Calculated properties

amorphous Ta-La-Ti-Si-O (cation ratio Ta:La:Ti:Si = 34:30:27:9) was studied in r²SCAN+rVV10 (remark: a learned potential made the glass), where its density ρ equals 6.052 g/cc, its Young's modulus equals 91.373 GPa, its average coordination number of the cations equals 6.080, its average bond length equals 2.149 Å and its energy of formation from the elements equals -3.357 eV per atom.
Within PBEsol, cubic Ca6Pb2NF [Fm-3m, no. 225] is found to have a cell volume per atom of 23 Å³/atom.
tetragonal Cd5Al2 [I4/mmm, no. 139] (at 2.5 GPa) was studied in r²SCAN+SOC, where its cell volume per atom equals 20 Å³/atom.
Within r2SCAN, orthorhombic ErCoSn [Pnma, no. 62] (remark: metallic, and in good metals electrons carry most of the heat) is found to have a B/G of 1.56, a longitudinal speed of sound of 3.99 km/s, a transverse acoustic velocity of 2.35 km/s, an average speed of sound of 2.60 km/s, a θ_D of 283 K and a minimum lattice thermal conductivity of 0.65 W/(m·K).
Within r²SCAN+rVV10, amorphous Nb-Ta-Zr-O (cation ratio Nb:Ta:Zr = 49:31:20) (remark: a learned potential made the glass) is found to have a density ρ of 5.514 g/cc, a Young's modulus of 81.048 GPa, an average coordination number of the cations of 5.856, an average bond length of 2.003 Å and an energy of formation from the elements of -3.037 eV per atom.
Within r2SCAN, a neutral Sn vacancy in tetragonal ZnIn2SnP4 [I-42m, no. 121] (Sn-rich limit) (remark: ends as P on Sn's site beside a vacancy of P) is found to have a change in net magnetisation of 0.0 μB.
Within r²SCAN with HSE06 band edges, a Sr vacancy in tetragonal SrTiN2 [P4/nmm, no. 129] (remark: further charges may be stable) is found to have a (1+/2-) defect level above the top of the valence band of 0.23 eV and a (1+/2-) defect level below the bottom of the conduction band of 1.73 eV.
Ba2USe2S2 [I4/mmm] was studied in r²SCAN+rVV10, where its imaginary part of the interband dielectric function at 3 eV equals 3.5 and its imaginary part of the interband dielectric function at 5 eV equals 6.0.
monoclinic Nb5Ga [P2/m, no. 10] was studied in MACE-MPA-0 (machine-learned potential), where its bulk modulus K equals 177 GPa.
tetragonal Cs2RbIn9 [I-4m2, no. 119] was studied in r2SCAN, where its m_h (∥ ab) equals 0.15 m_e and its hole eff. mass (c direction) equals 1.1 m_e.
Within r2SCAN, rhombohedral Ca3RuO6 [R-3, no. 148] is found to have a shear modulus of 44.8 GPa, a Young's modulus of 119 GPa, a Poisson ratio of 0.33, a density ρ of 3.86 g/cc, an inverse volume compressibility of 114 GPa and a universal anisotropy index (5G_V/G_R + K_V/K_R − 6) of 0.36.
orthorhombic La2Pd5Sb3 [Cmc2_1, no. 36] was studied in r2SCAN, where its calculated electronic band gap equals 0.0 eV.
Within r²SCAN+rVV10, amorphous Y-Zr-La-O (cation ratio Y:Zr:La = 36:35:29) (remark: a learned potential made the glass; this method failed its lab check; its conductivities tend to be low) is found to have a thermal conductivity at 100 K from Allen-Feldman theory of 0.449 W/(m·K), a thermal conductivity at 150 K from Allen-Feldman theory of 0.615 W/(m·K), a thermal conductivity at 200 K from Allen-Feldman theory of 0.727 W/(m·K), a thermal conductivity at 250 K from Allen-Feldman theory of 0.802 W/(m·K), a thermal conductivity at 400 K from Allen-Feldman theory of 0.913 W/(m·K) and a thermal conductivity at 500 K from Allen-Feldman theory of 0.944 W/(m·K).
trigonal Mn2PS6 [P-31m, no. 162] (T = 600 K) was studied in r²SCAN+rVV10, where its cubic anharmonic force as a percentage of the harmonic force at classical thermal displacements equals 21, its percentage share of four-phonon interactions in the scattering of heat-conducting phonons equals 10 and its 100 × κ_C/(κ_P + κ_C) equals 2.
Within PBEsol, the (11-20) surface of Zr2BTe [P63/mmc] (5.4 Å film) is found to have an average nearest-neighbor distance of 2.478 Å, a separation of the film's two opposite outermost atomic planes of 4.265 Å and a shortest nearest-neighbor distance of 2.326 Å.
Within HSE06, Ti substituting for Ge in ZnGeO3 [Pnma] (1 in 8) is found to have an a-axis lattice constant of 5.091 Å, a unit-cell edge length b of 7.324 Å, a unit-cell edge length c of 5.002 Å, a mean dopant–neighbour distance over the 6 closest atoms of 1.945 Å and a change in cell volume per atom of 0.864 %.
N-type carriers in half-Heusler LiGaSi was studied in r²SCAN with spin–orbit coupling (remark: The undoped crystal's own electrons and holes change the coefficient by 10 μV/K or more up to 10¹⁹ per cm³ at 600 K and up to 10²⁰ at 900 K, and the second set's often at heavier doping and lower temperature too. Those values, of which some even have their sign reversed, hang on the gap, and on giving electrons and holes the same relaxation time. r2SCAN usually makes a gap too narrow. HSE06 gives these bands a gap of 0.54 eV), where its S at carrier concentration 1e+18 cm⁻³ and T = 600 K equals 39 μV/K, its S at carrier concentration 1e+19 cm⁻³ and T = 600 K equals -268 μV/K, its S at carrier concentration 1e+20 cm⁻³ and T = 600 K equals -194 μV/K and its S at carrier concentration 1e+21 cm⁻³ and T = 600 K equals -82 μV/K.
Mn2Ti3Sb(PO4)6 [R3] was studied in r²SCAN+U, where its total magnetic moment per atom equals 0.0 μ_B/atom.
tetragonal Tl2AgMnCl6 [I4/m, no. 87] was studied in r²SCAN+U+rVV10, where its mean Tl Bader volume equals 30.5 Å³, its mean Ag Bader volume equals 16.4 Å³, its mean Mn Bader volume equals 9.9 Å³ and its mean Cl Bader volume equals 26.8 Å³.
HoTi3Sn [I4/mmm] was studied in r2SCAN, where its cell volume per atom equals 24 Å³/atom.
Cd2Zn3S4Se [I-4m2] was studied in PBE0+SOC, where its calculated electronic band gap equals 2.9 eV.
Within rVV10, boehmite (HAlO2) [Cmc2_1, no. 36] is found to have a ΔE_f of -2.4 eV per atom. Experiment gives it a formation enthalpy of -994.2 kJ/mol (powder, 298 K, high-temperature oxide-melt drop solution calorimetry).
Cr3Mn [Immm] was studied in r2SCAN, where its Cr 3d electron count per atom (filled states) equals 5.0, its centroid of the occupied Cr 3d PDOS (E_F = 0) equals -2.66 eV, its Mn 3d electron count per atom (filled states) equals 5.6 and its centroid of the occupied Mn 3d PDOS (E_F = 0) equals -3.51 eV.
Within r²SCAN with HSE06 band edges, Al replacing Sn in rhombohedral BaSnF6 (barium hexafluorostannate) [R-3, no. 148] (remark: further charges may be stable) is found to have a number of unpaired electrons (q = 0) of 1 and a number of unpaired electrons (q = -1) of 0.00.
Within r2SCAN, rhombohedral Mn3Cr3Se8 [R-3m, no. 166] is found to have an EFG V_zz (Cr) of -0.82 ×10²¹ V/m², a (V_xx − V_yy)/V_zz at the Cr site of 0.75, a magnitude of the Cr quadrupole coupling constant of 2.97 MHz and a highest ν_NQR(Cr) of 1.62 MHz.
F on O's site in Cd4OS3 [Pmn21] was studied in DD-RSH-CAM, where its (1+/0) defect level above the top of the valence band equals 2.31 eV and its (1+/0) defect level below the bottom of the conduction band equals 0.02 eV.
Within HSE06, monoclinic Ba2Pd(OH)6 [P2_1/c, no. 14] is found to have a calculated electronic band gap of 4.2 eV.
orthorhombic BaNiP [Cmce, no. 64] was studied in r2SCAN, where its reflectivity at 450 nm equals 35 %, its reflectivity at 550 nm equals 40 %, its reflectivity at 633 nm equals 47 % and its reflectivity at 650 nm equals 47 %.
Within LDA, tetragonal NiLi8 [I4/mmm, no. 139] is found to have a density of states N(E) averaged over approximately E_F ± 0.2 eV of 0.454 states/eV per atom.
monoclinic InGaAl3P5 [Cm, no. 8] was studied in SCAN, where its calculated largest energy gap near the Fermi level equals 1.440 eV and its calculated highest occupied to lowest unoccupied eigenvalue gap equals 1.440 eV.
Within HISS, Sr2Ca2Ga3GeN4 [Pm] is found to have a calculated electronic band gap of 0.0 eV.
tetragonal CsRbLi2Te2 [P4mm, no. 99] (lattice parameters set to CsKLi2Te2 values) was studied in PBEsol, where its frequency of the lowest Γ-point optical mode (negative values denote imaginary frequencies) equals 53.64 cm^-1.